calcium silicon nitride (Pbca) / an estimate of Ce³⁺'s light (PBEsol ΔSCF and a learned potential's force constants) / estimated Stokes shift of the Ce³⁺ emission: 0.64 eV / estimated PL linewidth of each Ce(III) doublet component at T = 300 K: 318 meV